r2SCAN predicts that KO3Br (R3m, rhombohedral) (under biaxial strain of +2.4% in the (0001) plane) has a cell volume per atom of 17 Å3/atom. Experimentally, unstrained KO3Br (R3m) has a volume of 16.95 Å³/atom (diffraction).
PBEsol gives IrRu (P4/mmm, tetragonal) a cell volume per atom of 14 Å3/atom.
r2SCAN+rVV10 gives CaHg2Pt3O6 (P-3m1) a spectral width of the hyperbolic region of 0.00 eV, a CIELAB chroma of 9, a lightness L* of 58, a colour coordinate a* of 9, a CIELAB b* of -1 and a solar absorptance of a flat surface of 68 %.
rVV10 predicts that a 2D slab of CrSe2 (bilayer, 0° twist, Se atop Cr) has a mean density of states in a window of roughly ±0.2 eV centred on E_F of 0.757 states/eV per atom, a spin polarization near the Fermi level of 79.91 %, a maximum site-projected spin moment of 2.360 Bohr magnetons and a bilayer binding energy of 0.448 J/m².
SevenNet-l3i5 (machine-learned potential) gives CuO (P4_2/mmc, tetragonal) a cell volume per atom of 11 Å3/atom. In experiments on CuO (C2/c), the volume is 10.13 Å³/atom (diffraction).
linear response in r2SCAN predicts that ZrScS2 (P6_3/mmc, hexagonal) has an electron-phonon coupling strength of 0.32.
PBEsol predicts that ZnLa (Pm-3m) (on the lattice of MgLa) has a theoretical VBM–CBM gap of 0.0 eV. In experiments on unstrained ZnLa (B2, Pm-3m), the band gap is 0 eV (a metal, no gap).
r2SCAN predicts that Ag3PO4 (R3c, rhombohedral) has a volumetric mass density of 6.35 g/cm3 and a cohesive energy (E_coh) of 4.14 eV/atom. In the lab, Ag3PO4 (cubic, P-43n) shows a density of 6.37 g/cm³ (298 K).
r2SCAN predicts that AlCu2Pt (P-3m1, trigonal) has a frequency of the lowest Γ-point optical mode (negative values denote imaginary frequencies) of 72.01 cm⁻¹.
r2SCAN+rVV10 gives Na4KI4Cl (I4/m, tetragonal) a min. optical phonon freq. of 52 cm⁻¹, a highest Γ-point phonon frequency including LO–TO splitting of 193 cm⁻¹ and a frequency ω for in-phase motion of sodium and its periodic copies of 129 cm⁻¹.
PBEsol predicts that Heusler TiRu2Al (Fm-3m) has a dimensionless electron–phonon coupling λ_el-ph of 0.488 and an average distance an electron travels between collisions at 300 K of 4.132 nm.
optB86b-vdW gives Ta3HfTe6 (Cm, monoclinic) a volumetric mass density of 9.25 g/cm3 and a DOS(E_F) of 0.57 per eV per atom.
PBEsol predicts that cubic SrCl2 has a cell volume per atom of 28 Å3/atom. In experiments on it, the volume is 28.30 Å³/atom (diffraction).
PBE predicts that K3Mo2F9 (R3m) has a heat of formation of -2.6 eV/atom.
PBEsol predicts that Mg2CaAs2 (P-3m1, trigonal) has a bulk elastic modulus of 53 GPa.
r2SCAN+rVV10 predicts that Cu2NaP2 (I4/mmm, tetragonal) has a volumetric mass density of 4.78 g/cm3, a signed distance to the hull of all other phases (positive above) of -53 meV per atom, a cohesive energy (E_coh) of 3.67 eV/atom and a DOS(E_F) of 0.20 per eV per atom.
PBE predicts that CuCsTe4 (Cmcm, orthorhombic) has a volumetric mass density of 5.43 g/cm3, a signed distance to the hull of all other phases (positive above) of 67 meV per atom, a cohesive energy (E_coh) of 2.61 eV/atom and a DOS(E_F) of 0.56 per eV per atom.
GW (G0W0@PBEsol) gives NiHfGe (F-43m, cubic) a theoretical minimum direct band gap of 1.896 eV.
HSE06 gives a 2D slab of MoO2 (+4% in-plane biaxial strain) a theoretical VBM–CBM gap of 0.7 eV.
r2SCAN+rVV10 predicts that Laves phase Bi2K has a cell volume per atom of 35 Å3/atom.
WC predicts that Sr2SeO (P4/mmm, tetragonal) has a theoretical VBM–CBM gap of 1.9 eV.
r2SCAN predicts that Ni3Sr2KN3 (Pmmm, orthorhombic) has a volumetric mass density of 4.47 g/cm3, a signed distance to the hull of all other phases (positive above) of 17 meV per atom, a cohesive energy (E_coh) of 4.09 eV/atom and a DOS(E_F) of 0.36 per eV per atom.
PBEsol predicts that CdNaSb(0 1 0) surface (Pnma, orthorhombic) (4.7 Å thick layer) has a surface electron affinity χ of 3.2 eV.
r2SCAN predicts that Y2Ga3 (Cmcm) has a magnetic moment per atom of 0.1 μ_B/atom.